We ran r2SCAN+rVV10 shifted to the HSE06 gap on Sc₂TmTl₃Te₆ in #12 and found that its n(589 nm, E ⊥ ab) is 3.82, its b-axis refractive index at 589 nm is 3.92 and its refractive index na at 589 nm is 3.92.
When Na4Lu(CO3)3F in Cc is calculated with r2SCAN, the Bader volume averaged over Na sites is 8.4 Å3, the Bader volume averaged over Lu sites is 11.7 Å3, the Bader volume averaged over C sites is 3.2 Å3, the Bader volume averaged over O sites is 15.7 Å3 and the Bader volume averaged over F sites is 16.9 Å3.
We ran HISS on Bi₂SnZn in #122 (-0.75% uniaxial strain along [001]) and found that its strain-induced change in total energy is 0.267 meV/atom and its axial stress under uniaxial loading (tensile positive) is -0.325 GPa.
When Mn₂Ca₃O₆ in #139 is calculated with r2SCAN+U, the K0 is 138 GPa.
We ran r2SCAN on ZnRhNiCa₂ in #44 and found that its Bader volume averaged over Ca sites is 14.2 Å3, its Bader volume averaged over Ni sites is 21.3 Å3, its Bader volume averaged over Rh sites is 27.5 Å3 and its Bader volume averaged over Zn sites is 20.1 Å3.
We ran r2SCAN on ZnLi₄Cl₆ in #9 and found that its b-axis hole mass mh,b is 3.3 m₀, its effective hole mass 6° away from the [10−1] direction is 3.6 m₀ and its effective hole mass 9° away from the [101] direction is 5.6 m₀.
When Te on As's site next to a vacancy of Ga in zinc-blende GaAs in F-43m is calculated with r2SCAN, the (-1/-2) CTL above the VBM is 0.34 eV.
We ran r2SCAN+rVV10 on NpMgRbTe₃ in #63 and found that its formation energy relative to the convex hull is 12 meV/atom, its cohesive energy is 3.80 eV/atom, its density is 5.51 g/cc and its spin-orbit-corrected formation energy per atom is -1.214 eV/atom.
We ran r2SCAN with HSE06 band edges on Zr_{Er} in Ag₂ErTbSe₄ in #35 (remark: further charges may be stable) and found that its emission linewidth at room temperature for hole capture by the 0 charge state is 0.26 eV.
When V5MoAl2 in I4/mmm is calculated with r2SCAN, the interband contribution to ε2 at 0.5 eV is 16, the interband contribution to ε2 at 0.75 eV is 30, the interband contribution to ε2 at 1 eV is 48, the interband contribution to ε2 at 1.25 eV is 50, the interband contribution to ε2 at 1.5 eV is 41 and the interband contribution to ε2 at 2 eV is 35.
We ran r2SCAN on Al₅₁Cr₇Ca₄ in #164 and found that its nearest-neighbour Cr–Al distance is 2.41 angstrom, its NN Al–Al separation is 2.64 angstrom and its nearest-neighbour Ca–Al distance is 3.13 angstrom.
We ran r2SCAN+rVV10 on non-crystalline Si₂₄.₅Mg₁₃.₂O₆₂.₃ (remark: a learned potential made the glass; this method failed its lab check; its conductivities tend to be low) and found that its thermal conductivity at 100 K from Allen-Feldman theory is 0.477 W/(m·K), its thermal conductivity at 150 K from Allen-Feldman theory is 0.681 W/(m·K), its thermal conductivity at 200 K from Allen-Feldman theory is 0.821 W/(m·K), its thermal conductivity at 250 K from Allen-Feldman theory is 0.920 W/(m·K), its thermal conductivity at 400 K from Allen-Feldman theory is 1.09 W/(m·K) and its thermal conductivity at 500 K from Allen-Feldman theory is 1.15 W/(m·K).
We ran PBEsol on Ta2CrRu3 in R-3m and found that its V/N is 14.6 Å³ per atom.
We ran the RPA on formation and cohesion (on r2SCAN's orbitals) on La3SbTe2 in Immm and found that its formation energy E_f at the RPA level is -1.61 eV/atom.
When C₂H₃AuClN in #11 is calculated with r2SCAN+D3(BJ), the computed Eg is 3.65 eV.
We ran HSE06 on Al₂Sr₅Sb₆ in #62 and found that its computed min. direct gap is 1.30 eV, its computed energy gap including spin-orbit interaction is 1.20 eV and its computed SOC-corrected minimum direct gap is 1.22 eV.
We ran PBEsol+DMFT on CoCaLiH₆ in #216 (+1% biaxial strain in the (110) plane) and found that its largest paramagnetic-state d-shell local moment at long times is 0.000 Bohr magnetons and its max. instantaneous d moment is 1.184 Bohr magnetons.
When Na₂SO₃ in #147 is calculated with revPBE+D3, the formation energy is -1.72 eV/atom. Experiment gives it a formation enthalpy of -1100.8 kJ/mol (298 K).
We ran r2SCAN+rVV10 shifted to the HSE06 gap on Cs₄Re₆C₄N₄S₉ in #2 and found that its computed optical absorption onset relative to Eg is 0.12 eV, its threshold energy for direct absorption of 10 per micrometer is 2.38 eV, its absorption coefficient at 589 nm from direct transitions is 0.00 per μm and its ideal solar cell efficiency η (thickness L = 0.5 μm, direct absorption) is 15.4 %.
When Ca2AsP in P3m1 is calculated with r2SCAN+rVV10, the number of electrons in occupied 4s states per As atom is 1.8, the centroid of the occupied As 4s PDOS (E_VBM = 0) is -10.43 eV, the number of electrons in occupied 4p states per As atom is 4.4, the centroid of the occupied As 4p PDOS (E_VBM = 0) is -2.28 eV, the number of electrons in occupied 3p states per P atom is 4.5 and the centroid of the occupied P 3p PDOS (E_VBM = 0) is -2.39 eV.
When Ca2MnWO6 in P21/c (at 600 K) is calculated with r2SCAN+U, the phonon frequency below which 50% of the heat is carried is 67 cm^-1 and the phonon frequency below which 90% of the heat is carried is 233 cm^-1.
We ran r2SCAN on LuYNiRh in F-43m and found that its formation energy is -0.63 eV/atom.
We ran HSE06+D3(BJ) on Te in P41 and found that its V/N is 30.8 Å³ per atom. In the lab, Te (P3121) shows a volume of 34.00 Å³/atom (diffraction).
When PuPt3 in Pm-3m is calculated with r2SCAN, the partial DOS of Pu 6d states at EF per eV and Pu atom is 0.14, the partial DOS of Pu 5f states at EF per eV and Pu atom is 3.60 and the partial DOS of Pt 5d states at EF per eV and Pt atom is 0.17.
When Mo3Ni3C in Fd-3m is calculated with r2SCAN, the formation energy is -0.04 eV/atom.
When Sc4RhPd2In in R-3m is calculated with r2SCAN, the ħω_p (intraband, unscreened) is 3.75 eV, the smallest principal Drude plasma energy ħω_p is 3.56 eV, the first (lowest) plasmon energy is 12.35 eV, the localised surface plasmon Q factor (−ε1/ε2) for 633 nm light is 0.20, the solar-weighted absorptance of an optically thick sample is 41 % and the light transmittance τv of a 10 nm layer is 45 %.
We ran r2SCAN on the orthorhombic TiYO₃(100) surface and found that its E_surf is 1.32 J/m2.
We ran r2SCAN on InPdLa₄ in #15 and found that its hyperbolic spectral bandwidth Δ(ħω) is 0.00 eV and its mean imaginary part of the interband dielectric function from 800 to 2500 nm is 50.
When Ni₁₂Ca₂Ge₇ in #174 is calculated with r2SCAN, the V/N is 13.5 Å³ per atom.
When Sn₄PtRh₂ in #12 is calculated with r2SCAN, the electronic density of states N(EF) with SO coupling is 0.33 per eV per atom.
We ran r2SCAN + SOC on Ba3CeMgS6 in R-3c and found that its r2SCAN-calculated gap including spin-orbit effects is 1.07 eV.
We ran r2SCAN on AlGaFe in #47 (remark: not an altermagnet) and found that its current spin polarization along the optimal direction is 0.00 %, its maximum altermagnetic spin splitting is 0.00 eV and its mean altermagnetic spin-splitting energy ⟨ΔE⟩ is 0.000 eV.